Computed values

Formula & Space group & Case & experiment & Functional & Remark & Theoretical band gap [eV] \\
\hline
rutile tin(IV) oxide & P4$_{2}$/mnm & - & band gap 3.6 eV (bulk) & DFT (PBEsol) & - & 0.88 \\
defect chalcopyrite ZnGa2Te4 & I-4 & - & band gap 1.35 eV (defect chalcopyrite, 298 K, structure assignment uncertain) & r2SCAN meta-GGA & - & 1.49 \\
w-BN & P63mc & - & BN (phase not stated): band gap 5.9 eV (298 K) & B3LYP & - & 7.26 \\
K3AgAu2Bi2 & Pm & - & - & HSE06 hybrid DFT & - & 0.61 \\
ZrCuSi$_{2}$ & P4/nmm & - & - & r2SCAN meta-GGA & - & 0.00 \\
Chevrel-phase SnMo$_{6}$S$_{8}$ & - & - & band gap 0 eV (a metal, no gap) & r2SCAN meta-GGA & - & 0.00 \\
MnP-type CrP & Pnma & (001) surface, 11.8 Å film & - & DFT-LDA & doubtful & 0.00 \\
KHoS$_{2}$ & R$\bar{3}$m & - & - & HSE06 hybrid DFT & 4f levels left out & 3.15 \\
ordered CuI$_{0.25}$Cl$_{0.75}$ & P$\bar{4}$3m & - & - & DFT (PBE) & - & 0.58 \\
EuFe$_{2}$Si$_{2}$ & I4/mmm & - & - & r2SCAN meta-GGA & - & 0.00 \\
ordered Ga$_{0.5}$Al$_{0.5}$Sb$_{0.25}$As$_{0.75}$ (11$\bar{2}$0) & R3m & 4.1 Å film & - & r2SCAN meta-GGA & - & 1.97 \\
Ca2CoReO6 & P21/c & - & - & DFT (PBE) & - & 0.13 \\
zinc aluminum selenide & Pm & - & ZnAl2Se4 (I-4): band gap 3.52 eV (13 K, optical energy gap) & HSEsol & - & 2.09 \\
3R-silver indium oxide & - & +1% biaxial strain in the (0001) plane & unstrained AgInO2 (α, delafossite, R-3m): band gap 1.9 eV & DFT (PBE) & - & 0.20 \\
cubic strontium difluoride & Fm$\bar{3}$m & - & - & HSE06@PBE & - & 9.12 \\
calcite-type scandium orthoborate & - & on the lattice of InBO3 & - & PBE0 & - & 6.85 \\